crystal; symmetry; case; theory; remark; result; experimental value
Ca; Im-3m; (211) surface, ending in Ca over Ca; r2SCAN; -; surface energy γ 0.56 J m⁻²; -
Pt2Pd4La; I4/mmm, tetragonal; -; r2SCAN; -; "stiffness matrix element C11 211 GPa; stiffness matrix element C12 167 GPa; stiffness matrix element C13 110 GPa; stiffness matrix element C33 278 GPa; stiffness matrix element C44 46.2 GPa; stiffness matrix element C66 56.2 GPa"; -
CdZrN2; I41/amd; +1.5% uniaxial strain along [001]; HSEsol; -; theoretical band gap 1.38 eV; -
2H-NbS2; -; (0001)-plane biaxial strain: +2.4%; HSE06+D3(BJ); -; theoretical band gap 0.00 eV; unstrained NbS2 (2H, P63/mmc): band gap 0 eV (a metal, no gap)
Pd2LaGe2; I4/mmm, tetragonal; -; r2SCAN; metallic, and in good metals electrons carry most of the heat; "electronic contribution to the thermal conductivity at 300 K (Wiedemann–Franz law) 26 W m⁻¹ K⁻¹; B/G 2.66; speed of sound (longitudinal) 4.49 km s⁻¹; S-wave velocity VS 2.24 km s⁻¹; Debye-averaged speed of sound 2.52 km s⁻¹; ΘD 279 K; minimum phonon thermal conductivity 0.69 W m⁻¹ K⁻¹"; Debye temperature 291 K (ThCr2Si2-type, calorimetric, thermal relaxation calorimetry)
ScAl3 (110) (Pm-3m) on SiGe (110) (F-43m); -; -; r2SCAN+rVV10; -; "minimum interfacial distance 2.49 angstrom; potential step due to the interface dipole -1.60 eV"; -
Zn3Pt2Ba; Cmcm, orthorhombic; -; r2SCAN; -; "shear modulus G 32.3 GPa; E 86.7 GPa; Poisson's ratio σ 0.34; calculated density 10.1 g/cm^3; bulk modulus 88.0 GPa; universal anisotropy factor AU 1.2"; -
PdSrBa14; Amm2, orthorhombic; -; r2SCAN; -; "energy above hull (E_hull) 58 meV/atom; cohesive energy per atom 2.19 eV per atom; calculated density 3.56 g/cm^3"; -
ordered Hg0.5Cd0.5S; P3m1, trigonal; -; r2SCAN+rVV10; -; "B/G 4.30; speed of sound (longitudinal) 3.63 km s⁻¹; S-wave velocity VS 1.53 km s⁻¹; Debye-averaged speed of sound 1.73 km s⁻¹; ΘD 175 K; minimum phonon thermal conductivity 0.43 W m⁻¹ K⁻¹"; -
Pt5Ru; C2/m, monoclinic; -; HSE06; -; V/N 14.8 Å³ per atom; -
PtCaSr3O6; R-3c, rhombohedral; at a temperature of 300 K; r2SCAN; -; "frequency at 50% cumulative lattice thermal conductivity 73 cm-1; frequency at 90% cumulative lattice thermal conductivity 152 cm-1"; -
AgCuZnSnTe4; I-4; -; r2SCAN; -; V/N 30.4 Å³ per atom; -
CsCl-type CdO; -; -; LDA; -; V/N 11.7 Å³ per atom; CdO (Fm-3m): volume 12.95 Å³/atom (diffraction)
TiFeO3; Cc, monoclinic; -; r2SCAN+U; -; "AFM–PM transition temperature TN 53 K; MFA critical temperature Tc 85 K; Weiss temperature θW -95 K; magnon bandwidth 12 meV; largest spin-wave velocity 4.5 km s⁻¹; lowest magnon propagation speed 1.8 km s⁻¹"; TiFeO3 (ilmenite, R-3): Néel temperature 55 K (pure synthetic), Curie-Weiss temperature 17 K
TiB2 on an AlGaN2 (000-1) substrate; -; -; r2SCAN with HSE06 band edges; this method failed its lab check; "n-type Schottky barrier height 1.01 eV; p-type Schottky barrier height 3.17 eV"; -
wurtzite-derived TiZnN2; -; -; r2SCAN; -; "stiffness matrix element C11 263 GPa; stiffness matrix element C12 139 GPa; stiffness matrix element C13 126 GPa; stiffness matrix element C22 253 GPa; stiffness matrix element C23 131 GPa; stiffness matrix element C33 231 GPa"; -
Zn4Ni5; I4/mmm, tetragonal; -; r2SCAN; metallic, and in good metals electrons carry most of the heat; "B/G 2.45; speed of sound (longitudinal) 5.30 km s⁻¹; S-wave velocity VS 2.73 km s⁻¹; Debye-averaged speed of sound 3.05 km s⁻¹; ΘD 402 K; minimum phonon thermal conductivity 1.2 W m⁻¹ K⁻¹"; -
NiFe; -; (110) film, about 10 Å thick ({110} on the underlying cubic axes), with Co for the outermost Fe; HSE06; -; "near-Fermi-level density of states (DOS, window half-width ≈ 0.2 eV) 0.281 states/eV per atom; spin polarisation of the electronic states near the Fermi level 9.38 %; highest spin magnetic moment among all atomic sites 3.318 μB"; -
CuAg2PTe4; I-42m, tetragonal; -; HSEsol; -; V/N 28.0 Å³ per atom; -
Mn2Ba4O7; Cmce, orthorhombic; -; r2SCAN+U; -; "distance between the nearest manganese and oxygen atoms 1.89 angstrom; distance between the nearest barium and oxygen atoms 2.71 angstrom"; -
AlZn2CuS4; I-42m, tetragonal; zinc vacancy defect (VZn); r2SCAN with HSE06 band edges; further charges may be stable; "number of unpaired electrons in the 0 charge state 2; number of unpaired electrons in the -1 charge state 1; number of unpaired electrons in the -2 charge state 0.00"; -
Sr4Mn2NCl9; P-421m; -; r2SCAN+U+rVV10; -; compression modulus 43 GPa; -
ordered AlP0.5As0.5; I-42d, tetragonal; -; WC; doubtful; electron band mass 0.31 m₀; -
iron-aluminum-boron-phosphorus metallic glass (68 at.% Fe, 7 at.% Al, 7 at.% B and 18 at.% P); -; -; r2SCAN; a learned potential made the glass; "mass density (ρ) 6.654 g/cm^3; ⟨CN⟩ 11.935; mean bond distance 2.528 angstrom; formation energy relative to the pure elements -0.114 eV per atom"; -
VFe4AlSi2; R-3m; -; HSE06; -; "theoretical smallest direct band-gap energy Eg,dir 1.71 eV; theoretical band-gap energy (incl. SOC) 1.41 eV"; -
A-site-ordered perovskite Cr4Cu3LaO12; -; -; r2SCAN+U; -; "5d orbital population per La atom (occupied states) 1.2; lanthanum 5d band centre (filled states only, valence band top at zero) -3.86 eV; 4f orbital population per La atom (occupied states) 0.2; lanthanum 4f band centre (filled states only, valence band top at zero) -2.66 eV; 3d orbital population per Cu atom (occupied states) 9.1; copper 3d band centre (filled states only, valence band top at zero) -4.12 eV"; -
NiFe4Mo; F-43m, cubic; -; r2SCAN; -; "unscreened Drude plasma energy 3.34 eV; lowest bulk plasmon energy 10.32 eV; Q_LSP (−ε′/ε″) at 633 nm 0.01; opaque-surface solar absorptance α_sol 37 %; luminous transmittance of a 10 nm thick film 16 %; mean interband ε″ (800–2500 nm) 59"; -
WC-type TaN; P-6m2, hexagonal; vacancy-mediated carbon diffusion on the nitrogen sublattice; r2SCAN; -; "(0 0 1) in-plane migration barrier 4.69 eV; highest transition-state energy among solute hops 4.27 eV; upper-bound estimate of the three-dimensional migration energy barrier 7.48 eV"; -
Cr2SbS2; P21/m; -; r2SCAN; -; "3p orbital population per S atom (occupied states) 4.6; normalized first moment of the occupied S 3p projected density of states about EF -3.58 eV"; -
Sn2CdSe3; P-3m1, trigonal; -; HSE06; -; theoretical band gap 0.30 eV; -
BiSbF8; P2_1/m, monoclinic; -; r2SCAN and r2SCAN+rVV10; -; total (electronic + ionic) dielectric constant 10.4; -
Y6CmO12; R-3; -; r2SCAN; -; "Cm spin moment magnitude (with SOC) 4.29 μB; net μ_spin (SOC) 3.88 μB per formula unit"; -